First-principles data

Calculations on silver iodide (P6_3mc) with r²SCAN+rVV10 yield a silver phonon band centre of 70 cm⁻¹ and an iodine phonon band centre of 82 cm⁻¹.
Calculations on K3Pb2USe6 (C2/m) with r²SCAN+rVV10 yield an a-axis hole effective mass of 0.73 mₑ and a b-axis hole effective mass of 0.77 mₑ.
With r2SCAN, we obtain for Zr6O2N (Pnnm) a R at λ = 450 nm of 46 %, a R at λ = 550 nm of 48 %, a R at λ = 633 nm of 49 % and a R at λ = 650 nm of 50 %.
Calculations on Pm-3m LuPd(100) on Fm-3m NaCl(100), fit 2 with r²SCAN+rVV10 (remark: this method failed a lab check: work of separation) yield a work of interfacial separation of 0.470 J m⁻².
Calculations on Pd9CuSb2 (P4/mmm) with r2SCAN yield a N(E_F) of 0.59 per eV per atom.
Calculations on MnCr2Te4 (Fd-3m) with r²SCAN+rVV10 yield a site magnetic moment (max.) of 4.28 μ_B, a μ_0M of 0.68 T, an absolute DOS spin polarization at E_F of 100 % and an E(lowest non-FM order) − E(FM) of 24.7 meV per magnetic atom.
With r2SCAN, we obtain for Cr2Mn4Zn3N3 (C2/c) a N(E_F) of 0.29 per eV per atom.
With r2SCAN, we obtain for PtCu8Au2 (Immm) a mean ε2 over 800–2500 nm (interband only, no Drude term) of 30.
With PBEsol, we obtain for hafnia (Pa-3) (on the lattice of RuO2) (remark: without LO-TO splitting) an ω_max(Γ) of 879 cm⁻¹. As measured, unstrained HfO2 (P21/c) has a highest zone-centre phonon of 773 cm⁻¹ (Raman scattering).
With r2SCAN, we obtain for LuGe2TaO8 (I-4) a lowest ω_opt(Γ) (< 0 if imaginary) of 138.0 cm⁻¹, a directionally averaged lattice thermal conductivity κ_L at room temperature of 8.508 W m⁻¹ K⁻¹, a κ_ph(300 K) perpendicular to the c axis of 9.635 W m⁻¹ K⁻¹ and an isotropic average of the lattice thermal conductivity tensor at room temperature in the absence of isotopic disorder of 8.554 W m⁻¹ K⁻¹.
With r2SCAN, we obtain for IrSbTe (P2_13) a maximum longitudinal piezoelectric stress coefficient of 0.16 C/m², a longitudinal piezoelectric d constant maximised over direction of 1.1 pC/N, a highest shear-mode piezoelectric charge coefficient of 1.8 pC/N, a magnitude of the hydrostatic piezoelectric coefficient d_h of 0.0 pC/N, a maximum longitudinal piezoelectric voltage coefficient of 5.1 mV m/N and a largest electromechanical coupling k_t² of 0.1 %.
Calculations on Y2VO4(AsO4) (I-4m2) with r2SCAN (remark: signs depend on the cell's orientation) yield a bare electronic contribution to r13 of -0.35 pm/V and a bare electronic contribution to r51 of -0.30 pm/V.
With r2SCAN, we obtain for MgRh3Zn4 (P4/mmm) a product of resistivity and electron mean free path along the least favourable axis of 28.9 ×10⁻¹⁶ Ω m².
With r2SCAN, we obtain for the (001) surface plane of α-strontium aluminate (terminated by O over Al, from the bulk band edges) a surface EA of 2.9 eV.
Calculations on Sr3OsO6 (P-1) with r2SCAN yield an E_form of -2.4 eV atom⁻¹.
With r2SCAN, we obtain for ErNi4B (P6/mmm) an unscreened intraband plasma energy of 3.74 eV, a minimum unscreened ħω_p over polarizations of 2.94 eV, a lowest-energy plasmon of 14.92 eV, a localised surface plasmon Q factor (−ε_1/ε_2) for 633 nm light of 0.21, a solar energy absorption of an opaque layer of 37 % and a daylight transmittance of a 10 nm film of 20 %.